* NaCl-type sodium iodide, at 2 GPa: DFT-PBEsol volume 29.8 Å³/atom; vs lab value: NaI (Fm-3m) at ambient pressure: volume 33.90 Å³/atom (diffraction)
* WVN2 (P-6m2, No. 187): PET-OMAD-S (machine-learned potential) elastic constant C44 184.4 GPa, Poisson's ratio (Hill average) 0.260, longitudinal speed of sound in a polycrystal 7.118 km/s, transverse speed of sound in a polycrystal 4.056 km/s, elastic Debye temperature 638.2 K